Simulation summary

Crystal & Space group & Theory & Remark & Formation enthalpy [eV/atom] & experiment \\
\hline
tetragonal yttrium aluminum telluride Y$_{4}$Al$_{2}$Te & No. 122 & r2SCAN meta-GGA & - & -0.7 & - \\
orthorhombic potassium formate & No. 63 & r2SCAN meta-GGA & - & -1.4 & formation enthalpy -679.7 kJ/mol (298.15 K, critically evaluated thermochemical data) \\
LuSeCl & P21/m & r2SCAN meta-GGA & - & -2.2 & - \\
monoclinic LiCu$_{3}$Ge$_{2}$O$_{6}$ & No. 12 & r2SCAN meta-GGA & - & -1.4 & - \\
cubic cesium silver iodide Cs$_{2}$AgI & No. 225 & r2SCAN+rVV10 & - & -0.8 & - \\
monoclinic strontium tetrasulfide & No. 5 & r2SCAN meta-GGA & - & -0.9 & - \\
trigonal lithium silicide Li$_{7}$Si$_{2}$ & No. 164 & HSE06 hybrid DFT & - & -0.2 & - \\
monoclinic aluminum selenide & No. 9 & HSE06+D3 & - & -1.0 & formation enthalpy -566.8 kJ/mol, or -1.175 eV/atom (powder, 298 K, tabulated standard enthalpy of formation) \\
rhombohedral potassium rhodium selenide KRhSe$_{2}$ & No. 166 & r2SCAN+rVV10 & - & -0.9 & - \\
tetragonal strontium lanthanum gallate & No. 107 & r2SCAN+rVV10 & - & -3.1 & - \\
ThCoSi2 & Cmcm & r2SCAN meta-GGA & - & -0.8 & - \\
tetragonal Mg$_{2}$Rh$_{4}$TlSn intermetallic & No. 123 & r2SCAN meta-GGA & - & -0.5 & - \\
trigonal Si$_{9}$Sb & No. 164 & r2SCAN+rVV10 & - & 0.0 & - \\
KAuO2 & Cmcm & r2SCAN meta-GGA & - & -0.9 & - \\
hexagonal NeHfCl$_{3}$ & No. 194 & r2SCAN+rVV10 & - & -1.6 & - \\
tetragonal Sm$_{2}$O$_{2}$Te & No. 139 & r2SCAN meta-GGA & - & -3.2 & - \\
trigonal niobium titanium carbide NbTi$_{2}$C$_{3}$ & No. 164 & r2SCAN meta-GGA & - & -1.0 & - \\
CdZnS2 & P3m1 & WC & - & -0.7 & - \\
tetragonal Ga$_{4}$GeSiTe$_{2}$ & No. 112 & r2SCAN meta-GGA & - & -0.2 & - \\
Al12Sb3PAs8 & Cm & r2SCAN meta-GGA & doubtful: it includes the strain energy of another functional's geometry & -0.5 & - \\
triclinic Mg$_{2}$SnP$_{2}$Te & No. 1 & r2SCANh & - & -0.6 & - \\
monoclinic chromium titanium selenide Cr$_{2}$TiSe$_{4}$ & No. 12 & r2SCAN meta-GGA & - & -1.0 & - \\
tetragonal Sc$_{2}$B$_{2}$O$_{5}$F$_{2}$ & No. 121 & r2SCAN meta-GGA & - & -3.3 & - \\
trigonal YAlSiS & No. 156 & r2SCAN meta-GGA & - & -1.1 & - \\